{"compound": "Hf6ON", "space_group": "R-3", "method": "r²SCAN", "minimum Hf–N interatomic distance [Å]": 2.22, "minimum Hf–O interatomic distance [Å]": 2.25}
{"compound": "Li8N2Te", "space_group": "I4_1md", "system": "S_N center", "method": "r2SCAN with HSE06 band edges", "remark": "further charges may be stable", "(+/0) donor level above the valence band [eV]": 3.36, "donor ionization energy (+/0) [eV]": 0.03}
{"compound": "Ni2IrSe4", "space_group": "Imma", "method": "r²SCAN", "⟨q_Bader⟩(Ni) [e]": 0.47, "⟨q_Bader⟩(Ir) [e]": 0.27, "⟨q_Bader⟩(Se) [e]": -0.30}
{"compound": "Sr2Ga3Al", "space_group": "P-6m2", "method": "r²SCAN", "EFG tensor eigenvalue V_zz for Sr [×10²¹ V/m²]": -0.82, "EFG asymmetry parameter η at the Sr site": 0.00, "Sr quadrupolar coupling magnitude [MHz]": 6.05, "highest Sr NQR frequency [MHz]": 1.01, "EFG tensor eigenvalue V_zz for Al [×10²¹ V/m²]": 1.83, "EFG asymmetry parameter η at the Al site": 0.00}
{"compound": "C5H4N2O2", "space_group": "P2_1/m", "system": "pressurized to 2 GPa", "method": "rVV10", "remark": "without LO-TO splitting", "maximum zone-center phonon frequency (no LO-TO splitting) [cm-1]": 3215}
{"compound": "MgGa2TiO6", "space_group": "R3", "system": "electrons", "method": "HSE06 + SOC", "maximum power factor per unit relaxation time (PF/τ) at 300 K [×10¹⁰ W/(m K² s)]": 24, "maximum power factor per unit relaxation time (PF/τ) at 600 K [×10¹⁰ W/(m K² s)]": 28, "maximum power factor per unit relaxation time (PF/τ) at 900 K [×10¹⁰ W/(m K² s)]": 26}
{"compound": "Hf4V3Mn5", "space_group": "Amm2", "method": "r²SCAN", "⟨q_Bader⟩(Hf) [e]": 1.11, "⟨q_Bader⟩(V) [e]": 0.00, "⟨q_Bader⟩(Mn) [e]": -0.89}
{"compound": "MgInAlSe3S", "space_group": "P1", "method": "r²SCAN", "volume per atom [Å^3/atom]": 26.6}
{"compound": "Ag2F3", "space_group": "R-3c", "system": "initial space group R-3", "method": "HSE06", "remark": "doubtful: it includes the strain energy of another functional's geometry", "energy difference ΔE with respect to the R-3c phase [meV/atom]": -0.020}
{"compound": "Mg4AgZn2", "space_group": "R-3m", "method": "r²SCAN", "ΔH_f [eV atom⁻¹]": -0.07}
{"compound": "Sc3OsC4", "space_group": "Immm", "method": "r²SCAN", "partial DOS of Sc 3d states at E_F per eV and Sc atom": 0.25, "partial DOS of Os 5d states at E_F per eV and Os atom": 0.57, "partial DOS of C 2p states at E_F per eV and C atom": 0.21}
{"compound": "FeAl4", "space_group": "C2/c", "method": "r²SCAN", "ħω_p [eV]": 1.94, "root-mean-square Fermi velocity [×10⁵ m/s]": 2.74, "electrical resistivity times electron MFP [×10⁻¹⁶ Ω m²]": 40.9, "smallest intraband plasma frequency [eV]": 1.59, "largest principal value of ω_p [eV]": 2.18, "resistivity–mean free path product along the best axis [×10⁻¹⁶ Ω m²]": 34.8}
{"compound": "NiAsS", "space_group": "P213", "method": "r2SCAN + SOC", "m_orb(Ni) for M ∥ a [μB]": 0.017}
{"compound": "VMo2Cr", "space_group": "Fm-3m", "method": "r²SCAN", "ΔH_f [eV atom⁻¹]": 0.01}
{"compound": "matlockite-type BaHCl(001) on cubic AlSb(100)", "method": "r2SCAN+rVV10 with HSE06 band edges", "band offset VBM(BaHCl) − VBM(AlSb) [eV]": -2.46, "band offset CBM(BaHCl) − CBM(AlSb) [eV]": 0.41}
{"compound": "Ba2NbN3", "space_group": "C2/c", "system": "neutral V_N center, at the N-rich extreme", "method": "r²SCAN", "E_f [eV]": 3.47}
{"compound": "CsRh(SO4)2", "space_group": "P-3", "method": "HSE06", "computed band-gap energy [eV]": 3.99}
{"compound": "EuGaTeO6", "space_group": "P312", "method": "r²SCAN", "energy above the convex hull [meV/atom]": 0.0, "cohesion energy [eV atom⁻¹]": 4.74, "density [g/cm3]": 6.48, "formation energy E_f calculated with spin–orbit coupling (SOC) [eV atom⁻¹]": -2.039}
{"compound": "CaIn2PbCl6", "space_group": "R3", "method": "DD-r2SCANH", "computed minimum direct band gap [eV]": 5.373}
{"compound": "DyMoB4", "space_group": "Pbam", "method": "r2SCAN shifted to the HSE06 gap", "long-wavelength index of refraction": 5.39, "ε_∞": 29.1, "index of refraction at 589 nm": 3.87, "long-wavelength birefringence": 0.515, "Δn(589 nm)": 0.281, "E_onset (direct absorption, α = 1/μm) [eV]": 0.63}
{"compound": "monoclinic HfO2", "space_group": "P2_1/c", "system": "Al_Hf–La_Hf complex", "method": "HSE06", "remark": "shallow levels aren't counted", "minimum stable defect charge q [e]": -2}
{"compound": "TaW7Si16", "space_group": "I4/mmm", "method": "r²SCAN", "density [g/cm3]": 9.80, "formation energy with respect to competing phases [meV/atom]": 12, "cohesion energy [eV atom⁻¹]": 6.09, "DOS(E_F) [per eV per atom]": 0.19}
{"compound": "AgAl3As2Te2", "space_group": "P-4m2", "method": "PBEsol+D3(BJ)", "lowest ω_opt(Γ) (< 0 if imaginary) [cm-1]": 28.19}
{"compound": "Sr2Ag4InGe3", "space_group": "P-4m2", "method": "r²SCAN", "G [GPa]": 25.2, "Young's modulus (Y) [GPa]": 66.9, "Poisson coefficient": 0.33, "density [g/cm3]": 6.93, "K [GPa]": 63.9, "universal anisotropic index": 0.28}
{"compound": "MnP2", "space_group": "Pnnm", "method": "r²SCAN", "total magnetic moment per atom [μB/atom]": 0.00}
{"compound": "Sc2GeO4", "space_group": "R-3m", "system": "pressurized to 3 GPa", "method": "r²SCAN", "unit cell dimension a [Å]": 3.223, "cell length c [Å]": 29.15, "density [g/cm3]": 4.304, "mean nearest-neighbour distance [Å]": 2.143, "minimum first-shell distance around O [Å]": 1.999, "longest O bond length in the first coordination shell [Å]": 2.357}
{"compound": "SrZn2P2", "space_group": "I4/mmm", "system": "(101) surface, 11.2 Å film", "method": "HISS", "computed minimum direct band gap [eV]": 2.021, "measured": "bulk SrZn2P2 (P-3m1): smallest direct gap 1.89 eV (powder, diffuse reflectance)"}
{"compound": "HfNbTe4", "space_group": "P-3m1", "method": "r²SCAN", "remark": "doubtful: it includes the strain energy of another functional's geometry", "ΔH_f [eV atom⁻¹]": -0.72}
{"compound": "TaZr3CN3", "space_group": "Pmm2", "method": "MS1", "computed band-gap energy [eV]": 0.00}
{"compound": "SrBOF3", "space_group": "P2_1/c", "method": "HSE06", "ε_∞": 2.26, "refractive index": 1.50, "Δn": 0.020, "sub-bandgap reflectance": 0.041, "electronic polarizability α_e [Å³ per formula unit]": 4.90}
{"compound": "Fe5SiC", "space_group": "Cmc2_1", "method": "r²SCAN", "site-projected magnetic moment of Si [μB]": -0.10}
{"compound": "cubic BaZrO3", "space_group": "Pm-3m", "method": "rev-vdW-DF2", "computed largest gap near E_F [eV]": 3.254, "computed electronic gap between occupied and empty levels [eV]": 3.254, "measured": "band gap 5.33 eV (cubic perovskite)"}